Laboratory data

In the laboratory, ErFeB4 (Pbam, Z = 4, polycrystal, powder X-ray diffraction) shows a volume of the conventional unit cell of 226 Å³.
According to lab measurements, HfS2 (1T, P-3m1, 3 atoms per cell) has a volume of the conventional unit cell of 66.8 Å³.
According to lab measurements, BP (F-43m, Z = 4, 300 K) has a volume of the conventional unit cell of 93.58 Å³.
In the laboratory, TbMo6S8 (rhombohedral, R-3, Z = 3, hexagonal axes) shows a volume of the conventional unit cell of 808.6 Å³.
In the laboratory, MnS (P63mc, Z = 2, powder X-ray diffraction) shows a volume of the conventional unit cell of 88.4 Å³.
In the laboratory, C21H19P (P1, Z = 1, 200 K, diffraction) shows a volume of the conventional unit cell of 406.5 Å³.
According to lab measurements, Mg2TiO4 (spinel, Fd-3m, 56 atoms per cell, quenched from 1500 C) has a volume of the conventional unit cell of 602.3 Å³.
In the laboratory, AlPO4 (Pccm, 36 atoms per cell, 1 K, diffraction) shows a volume of the conventional unit cell of 486.9 Å³.
In the laboratory, Ba3ErMn2O9 (Cmc21, 60 atoms per cell, diffraction) shows a volume of the conventional unit cell of 847.3 Å³.
In the laboratory, ZnTe (cubic, F-43m, 8 atoms per cell) shows a volume of the conventional unit cell of 227 Å³.
According to lab measurements, Ba2TiO4 (Pna21, 84 atoms per cell, diffraction) has a volume of the conventional unit cell of 1477 Å³.
In the laboratory, SnCo3N (Pm-3m, Z = 1, 298 K, powder X-ray diffraction) shows a volume of the conventional unit cell of 57.12 Å³.